{"formula": "CuZn3Ga", "sg": "Cmcm", "xc": "r²SCAN", "interband ε2 (3 eV)": 16, "interband ε2 (5 eV)": 3.7}
{"formula": "Ir2Ni2Ge3Si", "sg": "Pm", "xc": "PET-OMat-S (machine-learned potential)", "lowest optical phonon at the zone centre (negative if imaginary) [cm⁻¹]": 80.36}
{"formula": "hexagonal Ni₂AlSi", "sg": "P6₃/mmc, #194", "xc": "r²SCAN", "highest phonon energy [meV]": 52}
{"formula": "tetragonal TiVPt₂", "sg": "P4/mmm, #123", "xc": "r²SCAN", "mean spins with what they induce (V) [μB]": 2.14}
{"formula": "tetragonal Y₃Ag₂Zn", "sg": "P4/mmm, #123", "xc": "r²SCAN", "electrons per atom (filled shells, Y 4d)": 2.3, "band centre from the Fermi level (filled shells, Y 4d) [eV]": -1.85, "electrons per atom (filled shells, Ag 4d)": 9.7, "band centre from the Fermi level (filled shells, Ag 4d) [eV]": -5.27, "electrons per atom (filled shells, Zn 3d)": 9.9, "band centre from the Fermi level (filled shells, Zn 3d) [eV]": -7.20}
{"formula": "tetragonal Ra₃OsO₇", "sg": "P4/mbm, #127", "xc": "r²SCAN", "density [g/cm³]": 8.72, "energy above competing phases [meV/atom]": 9, "cohesive energy [eV/atom]": 5.09}
{"formula": "TlCr3Se5", "sg": "C2/m", "xc": "r²SCAN", "volume [Å³ per atom]": 22.3}
{"formula": "monoclinic Ca₂Ag₃Ga₂", "sg": "C2/m, #12", "xc": "r²SCAN", "shear modulus [GPa]": 24.5, "Young's modulus [GPa]": 64.5, "Poisson ratio": 0.32, "density [g/cm³]": 6.03, "hydrostatic bulk modulus [GPa]": 57.3, "universal anisotropy index": 1.4}
{"formula": "trigonal Y₆MnSi₂S₁₄", "sg": "P3, #143", "xc": "r²SCAN", "elastic constant (C11) [GPa]": 125, "elastic constant (C12) [GPa]": 42.1, "elastic constant (C13) [GPa]": 58.0, "elastic constant (C33) [GPa]": 86.2, "elastic constant (C44) [GPa]": 44.9, "elastic constant (C14) [GPa]": 1.9}
{"formula": "Ba2ZnReO6", "sg": "Fm-3m", "xc": "r²SCAN", "magnetisation [T]": 0.088, "measured": "net moment = 0.024 μB/atom (roughly, the net moment of a canted ferromagnet, at 2 K, by SQUID magnetometry, on a polycrystal)"}
{"formula": "Ca5Au2Ge", "sg": "I4/mcm", "xc": "r²SCAN", "states at the Fermi level [per eV per atom]": 0.37}
{"formula": "monoclinic PbU₄O₁₂", "sg": "C2/m, #12", "xc": "r²SCAN+U shifted to the HSE06 gap", "onset of direct absorption at 1 per μm [eV]": 4.12, "computed onset above band gap [eV]": 1.16, "onset of direct absorption at 10 per μm [eV]": 4.42, "direct absorption at 589 nm [per μm]": 0.00, "efficiency of an ideal solar cell 0.5 μm thick by direct absorption [%]": 0.8}
{"formula": "PbGe3S2Te2", "sg": "R-3m", "xc": "GGA-PBEsol", "remark": "doubtful: the gap is so narrow that the bands may be inverted", "mean electron mass [electron masses]": 0.11}
{"formula": "rhombohedral Ni₃Cu₂Si₂", "sg": "R3̄m, #166", "xc": "r²SCAN", "reflectance (450 nm) [%]": 44, "reflectance (550 nm) [%]": 51, "reflectance (633 nm) [%]": 50, "reflectance (650 nm) [%]": 52}
{"formula": "chalcopyrite copper aluminium diselenide", "xc": "r²SCAN", "largest shear thickness coupling k2 [%]": 0.1, "largest clamped film e31f [C/m²]": 0.06, "largest harvesting figure [GPa]": 0}
{"formula": "tetragonal BPSe₄", "sg": "I4̄, #82", "xc": "r²SCAN", "energy above hull [meV/atom]": 22, "cohesive energy [eV/atom]": 3.42, "density [g/cm³]": 4.27}
{"formula": "monoclinic TaCrSi₄", "sg": "C2/m, #12", "xc": "r²SCAN", "field gradient Vzz (Ta) [×10²¹ V/m²]": 15.5, "field gradient's asymmetry (Ta)": 0.71, "quadrupole coupling size (Ta) [MHz]": 1186, "highest NQR line (Ta) [MHz]": 240, "field gradient Vzz (Cr) [×10²¹ V/m²]": 2.25, "field gradient's asymmetry (Cr)": 0.69}
{"formula": "hexagonal ThIr₅(101̄0) on top of cubic TaN(100)", "xc": "r²SCAN+rVV10", "work of separation [J/m²]": 3.45, "shortest distance across [Å]": 2.49, "contact potential [eV]": 2.42}
{"formula": "orthorhombic MgBO₂F", "sg": "Pbca, #61", "xc": "r²SCAN", "volume [Å³ per atom]": 8.6}
{"formula": "monoclinic hafnia", "sg": "P2₁/c, #14", "case": "sulfur-lutetium pair (SO–LuHf)", "xc": "r²SCAN", "remark": "Lu_Hf–S_O(+7) may not be converged; a level of Lu_Hf–S_O may be missing", "metastable transition level above valence band (+7/+6) [eV]": 0.49}
{"formula": "orthorhombic copper(II) molybdate", "sg": "Cmcm, #63", "xc": "r²SCAN", "energy above hull [meV/atom]": 44, "cohesive energy [eV/atom]": 5.09, "density [g/cm³]": 4.85}
{"formula": "monoclinic Cu(CO)(HF)(BF₄)", "sg": "P2₁/m, #11", "case": "(100) surface", "xc": "r²SCAN+U+rVV10", "surface energy [J/m²]": 0.09}
{"formula": "hexagonal V₃Ag₄", "sg": "P6/mmm, #191", "case": "at the lattice parameters of V₃Pd₄", "xc": "HISS", "computed band gap [eV]": 0.00}
{"formula": "orthorhombic iron diantimonide", "sg": "Pnnm, #58", "case": "double counting: fixed, bands: r2scan, kelvin: 600", "xc": "r²SCAN+DMFT at 600 K with a fixed double counting, paramagnetic", "paramagnet's gap by DMFT [eV]": 0.0, "paramagnet's largest lasting local moment along one axis by DMFT [μB]": 0.95, "largest instantaneous local moment along one axis by DMFT [μB]": 1.86, "measured": "FeSb2 (marcasite, orthorhombic Pnnm): band gap = 0.03 eV (single crystal, four-probe resistivity)"}
{"formula": "tetragonal ZrZnAl₂", "sg": "P4/mmm, #123", "xc": "HSE06", "computed band gap [eV]": 0.00}
{"formula": "monoclinic FeCrV₄O₁₂", "sg": "C2, #5", "xc": "r²SCAN+U", "effective density of valence states at 300 K [per cm³]": 5.3e+20, "distance to the next valence band of its spin [eV]": 0.00, "distance to the valence top of the other spin [eV]": 1.39}
{"formula": "orthorhombic ScIrSi", "sg": "Pnma, #62", "xc": "r²SCAN", "shear modulus [GPa]": 98, "Young's modulus [GPa]": 249}
{"formula": "monoclinic LiSbAt₄", "sg": "C2/m, #12", "xc": "r²SCAN+rVV10", "field gradient Vzz (Li) [×10²¹ V/m²]": 0.069, "field gradient's asymmetry (Li)": 0.03, "quadrupole coupling size (Li) [MHz]": 0.067, "highest NQR line (Li) [MHz]": 0.033, "field gradient Vzz (Sb) [×10²¹ V/m²]": -10.4, "field gradient's asymmetry (Sb)": 0.14}
{"formula": "cubic MgRh₂O₄(100) on top of monoclinic Ga₂O₃(100)", "xc": "r²SCAN+rVV10", "work of separation [J/m²]": 1.45, "shortest distance across [Å]": 1.93, "interface dipole [eV]": -0.138}
{"formula": "Re(0001) on ZrSiO4(100) (zircon structure)", "xc": "r²SCAN+rVV10 with HSE06 band edges", "electron barrier [eV]": 2.15}
{"formula": "triclinic KAgAuBr₆", "sg": "P1, #1", "xc": "r²SCAN+rVV10 shifted to the HSE06 gap", "refractive index at long wavelengths": 2.41, "electronic permittivity": 5.79, "refractive index at 589 nm": 2.35, "birefringence at long wavelengths": 1.013, "birefringence at 589 nm": 1.111, "onset of direct absorption at 1 per μm [eV]": 1.48}
{"formula": "triclinic Ca₂(Se₂O₅)(SeO₃)", "sg": "P1̄, #2", "xc": "r²SCAN", "energy above hull [meV/atom]": 0.0, "cohesive energy [eV/atom]": 4.41, "density [g/cm³]": 3.78}